At the DFT-r2SCAN level, Sc3P (Pnma) shows a lattice vibrational entropy at 50 K of 6.4 J/(mol K), a lattice vibrational entropy at 100 K of 29.6 J/(mol K), a lattice vibrational entropy at 200 K of 77.6 J/(mol K), a lattice vibrational entropy at 298 K of 112.4 J/(mol K), a lattice vibrational entropy at 600 K of 179.2 J/(mol K) and a lattice vibrational entropy at 1000 K of 229.6 J/(mol K).

According to a learned potential, harmonic, at constant volume, on a structure that the potential relaxed and DFT didn't, GaSiO3 (P-31m) has a MLIP harmonic CV(298 K) of 78.0 J/(mol K).

According to DFT-r2SCAN, YRu2Al10 (Cmcm) has an energy above the convex hull of 0.0 meV atom⁻¹, a crystal binding energy relative to isolated atoms of 4.61 eV per atom, a DOS at EF of 0.25 per eV per atom, a Sommerfeld constant without mass enhancement of 7.8 mJ/(mol K²) and a volumetric mass density of 4.45 g/cm³.

According to DFT-r2SCAN, BaAu2Si (I-42d) has an energy above the convex hull of 86 meV atom⁻¹, a crystal binding energy relative to isolated atoms of 3.95 eV per atom, a DOS at EF of 0.08 per eV per atom, a Sommerfeld constant without mass enhancement of 0.80 mJ/(mol K²), a volumetric mass density of 7.96 g/cm³ and a formation energy per atom including spin-orbit coupling of -0.578 eV per atom.

At the DFT-r2SCAN level, Ni5RhCu2 (Immm) shows an energy above the convex hull of 49 meV atom⁻¹, a crystal binding energy relative to isolated atoms of 4.51 eV per atom, a DOS at EF of 0.96 per eV per atom, a Sommerfeld constant without mass enhancement of 18.08 mJ/(mol K²) and a volumetric mass density of 9.67 g/cm³.

According to DFT-r2SCAN, ScTa3Mn8 (Cm) has an energy above the convex hull of 46 meV atom⁻¹, a crystal binding energy relative to isolated atoms of 4.54 eV per atom, a DOS at EF of 0.68 per eV per atom, a Sommerfeld constant without mass enhancement of 19.3 mJ/(mol K²), a volumetric mass density of 9.66 g/cm³ and a formation energy per atom including spin-orbit coupling of -0.063 eV per atom.

At the r2SCAN+rVV10 level, KTl2ReCl8 (P2/m) shows an energy above the convex hull of 106 meV atom⁻¹, a crystal binding energy relative to isolated atoms of 3.22 eV per atom, a DOS at EF of 0.21 per eV per atom, a Sommerfeld constant without mass enhancement of 6.0 mJ/(mol K²), a volumetric mass density of 4.43 g/cm³ and a formation energy per atom including spin-orbit coupling of -1.178 eV per atom.

At the DFT-r2SCAN level, SrPdAs (P6_3/mmc) shows an energy above the convex hull of 0.0 meV atom⁻¹, a crystal binding energy relative to isolated atoms of 4.00 eV per atom, a DOS at EF of 0.60 per eV per atom, a Sommerfeld constant without mass enhancement of 4.23 mJ/(mol K²) and a volumetric mass density of 6.28 g/cm³.

At the PBEsol+DMFT level, Hf2VS6 (R-3) shows a Sommerfeld coefficient γ of 42.597 mJ/(mol K²).

According to DFT-r2SCAN, MoMnNi6 (P4/mmm) has an energy above the convex hull of 36 meV atom⁻¹, a crystal binding energy relative to isolated atoms of 4.69 eV per atom, a DOS at EF of 0.36 per eV per atom, a Sommerfeld constant without mass enhancement of 6.88 mJ/(mol K²) and a volumetric mass density of 9.15 g/cm³.

According to r2SCAN+rVV10, Y2SnTe4 (C2/m) has a lattice vibrational entropy at 50 K of 60.9 J/(mol K), a lattice vibrational entropy at 100 K of 145.6 J/(mol K), a lattice vibrational entropy at 200 K of 254.8 J/(mol K), a lattice vibrational entropy at 298 K of 322.0 J/(mol K), a lattice vibrational entropy at 600 K of 443.1 J/(mol K) and a lattice vibrational entropy at 1000 K of 532.0 J/(mol K).

At the r2SCAN+rVV10 level, amorphous Hf60Al20Zr20 oxide (remark: a learned potential made the glass) shows a vibrational contribution to the entropy at 300 K of 2.25 k_B per atom and a zero-point energy per atom of 71.9 meV atom⁻¹.

According to DFT-r2SCAN, Hf4MnRh3 (P4/mmm) has an energy above the convex hull of 44 meV atom⁻¹, a crystal binding energy relative to isolated atoms of 6.33 eV per atom, a DOS at EF of 0.55 per eV per atom, a Sommerfeld constant without mass enhancement of 10.40 mJ/(mol K²), a volumetric mass density of 13.33 g/cm³ and a formation energy per atom including spin-orbit coupling of -0.712 eV per atom.

According to DFT-r2SCAN, Ag2AuSiS4 (I-42m) has an energy above the convex hull of 92 meV atom⁻¹, a crystal binding energy relative to isolated atoms of 3.50 eV per atom, a DOS at EF of 0.74 per eV per atom, a Sommerfeld constant without mass enhancement of 13.92 mJ/(mol K²), a volumetric mass density of 5.49 g/cm³ and a formation energy per atom including spin-orbit coupling of -0.293 eV per atom.

According to DFT-r2SCAN, Cu2AuSbSe4 (I-42m) has an energy above the convex hull of 69 meV atom⁻¹, a crystal binding energy relative to isolated atoms of 3.13 eV per atom, a DOS at EF of 0.17 per eV per atom, a Sommerfeld constant without mass enhancement of 3.12 mJ/(mol K²), a volumetric mass density of 6.60 g/cm³ and a formation energy per atom including spin-orbit coupling of -0.139 eV per atom.

According to DFT-r2SCAN, BeP2N4 (beryllium phosphorus nitride) (R-3) has a lattice vibrational entropy at 50 K of 0.7 J/(mol K), a lattice vibrational entropy at 100 K of 4.9 J/(mol K), a lattice vibrational entropy at 200 K of 26.6 J/(mol K), a lattice vibrational entropy at 298 K of 53.9 J/(mol K), a lattice vibrational entropy at 600 K of 134.4 J/(mol K) and a lattice vibrational entropy at 1000 K of 211.4 J/(mol K).

According to DFT-r2SCAN, Sr2RhAu (Amm2) has an energy above the convex hull of 45 meV atom⁻¹, a crystal binding energy relative to isolated atoms of 3.61 eV per atom, a DOS at EF of 0.26 per eV per atom, a Sommerfeld constant without mass enhancement of 2.44 mJ/(mol K²), a volumetric mass density of 7.17 g/cm³ and a formation energy per atom including spin-orbit coupling of -0.496 eV per atom.

According to DFT-r2SCAN, ScIn2S4 (Imma) has a heat capacity at 50 K and constant volume of 48.3 J/(mol K), a heat capacity at 100 K and constant volume of 104.3 J/(mol K), a heat capacity at 200 K and constant volume of 149.8 J/(mol K), a heat capacity at 298 K and constant volume of 162.4 J/(mol K), a heat capacity at 600 K and constant volume of 171.5 J/(mol K) and a heat capacity at 1000 K and constant volume of 173.6 J/(mol K).

At the r2SCAN, harmonic level, Pt2AuPb4 (R-3m) shows a phonon entropy at 298 K calculated with r2SCAN of 361.9 J/(mol K), a highest zone-centre mode frequency from r²SCAN, neglecting LO–TO splitting of 136 cm⁻¹, a frequency of the leading phonon instability in r²SCAN (negative, 0 if no mode is unstable) of 0 cm⁻¹, a lowest Γ-point optical phonon frequency (r2SCAN, negative if imaginary) of 38 cm⁻¹, a centre of gravity of the r²SCAN vibrational density of states of 78 cm⁻¹ and a r2SCAN-calculated energy of zero-point motion of 14.6 meV atom⁻¹.

At the DFT-r2SCAN level, SrMg2Rh (Cmcm) shows an energy above the convex hull of 0.0 meV atom⁻¹, a crystal binding energy relative to isolated atoms of 2.99 eV per atom, a DOS at EF of 0.48 per eV per atom, a Sommerfeld constant without mass enhancement of 4.56 mJ/(mol K²) and a volumetric mass density of 4.06 g/cm³.

According to PBEsol+DMFT, Fe2In3 (P-3m1) has a Sommerfeld coefficient γ of 128.90 mJ/(mol K²).

According to PBEsol+DMFT, the (11-20) face of LiRuO3 (R-3c) (film 7.6 angstroms in thickness) has a Sommerfeld coefficient γ of 10.520 mJ/(mol K²).

At the DFT-r2SCAN level, YMgFe (C2/m) shows an energy above the convex hull of 157 meV atom⁻¹, a crystal binding energy relative to isolated atoms of 3.42 eV per atom, a DOS at EF of 0.70 per eV per atom, a Sommerfeld constant without mass enhancement of 4.92 mJ/(mol K²) and a volumetric mass density of 4.18 g/cm³.

At the PBEsol+DMFT level, L12 NbRh3 (-1.5% equibiaxial strain in (110)) shows a Sommerfeld coefficient γ of 5.624 mJ/(mol K²).

According to DFT-r2SCAN, Dy2Ni12P7 (P-6) has an energy above the convex hull of 0.0 meV atom⁻¹, a DOS at EF of 0.47 per eV per atom, a Sommerfeld constant without mass enhancement of 23.3 mJ/(mol K²) and a volumetric mass density of 8.10 g/cm³.

According to DFT-r2SCAN, TlMnTc2O8 (C2/m) has an energy above the convex hull of 102 meV atom⁻¹, a crystal binding energy relative to isolated atoms of 4.93 eV per atom, a DOS at EF of 0.41 per eV per atom, a Sommerfeld constant without mass enhancement of 11.6 mJ/(mol K²), a volumetric mass density of 4.71 g/cm³ and a formation energy per atom including spin-orbit coupling of -1.533 eV per atom.

According to DFT-r2SCAN, AuAl with In on 1 of 12 Al sites has a reaction volume change ΔV/V0 (elements → compound) of 1.89 %, a formation enthalpy of -0.3854 eV/atom and an energy relative to competing phases of 0.0081 eV/atom.

At the DFT-r2SCAN level, MgWNi6 (P4/mmm) shows an energy above the convex hull of 6 meV atom⁻¹, a crystal binding energy relative to isolated atoms of 4.79 eV per atom, a DOS at EF of 0.17 per eV per atom, a Sommerfeld constant without mass enhancement of 3.20 mJ/(mol K²), a volumetric mass density of 10.01 g/cm³ and a formation energy per atom including spin-orbit coupling of -0.092 eV per atom.

At the r2SCAN+rVV10 level, churchite-(Y) (YPO4·2H2O) shows a heat capacity at 50 K and constant volume of 22 J/(mol K), a heat capacity at 100 K and constant volume of 65 J/(mol K), a heat capacity at 200 K and constant volume of 125 J/(mol K), a heat capacity at 298 K and constant volume of 164 J/(mol K), a heat capacity at 600 K and constant volume of 223 J/(mol K) and a heat capacity at 1000 K and constant volume of 253 J/(mol K).

According to PBEsol+DMFT, PrRhNiSnSb (P4/nmm) has a Sommerfeld coefficient γ of 7.270 mJ/(mol K²).

According to DFT-r2SCAN, distorted-rutile niobium dioxide (NbO2) (I4_1/a) has an average atomic volume at 300 K of 11.82 Å^3/atom, a theoretical density at a temperature of 300 K of 5.85 g/cm³, a static bulk modulus B0 of 237 GPa, a bulk modulus at 0 K of 232 GPa, a bulk modulus at 300 K of 232 GPa and an isobaric heat capacity at 300 K of 57.6 J/(mol K). Experiment gives it a volume of 11.59 Å³/atom (diffraction), a density of 5.9 g/cm³ (tetragonal, theoretical density), a bulk modulus of 236 GPa (distorted rutile (alpha), single crystal, ultrasonic measurements) and a heat capacity of 57.5 J/(mol K) (298 K).

According to DFT-r2SCAN, ScZrN (P3m1) has an energy above the convex hull of 101 meV atom⁻¹, a crystal binding energy relative to isolated atoms of 6.20 eV per atom, a DOS at EF of 0.53 per eV per atom, a Sommerfeld constant without mass enhancement of 3.72 mJ/(mol K²) and a volumetric mass density of 5.12 g/cm³.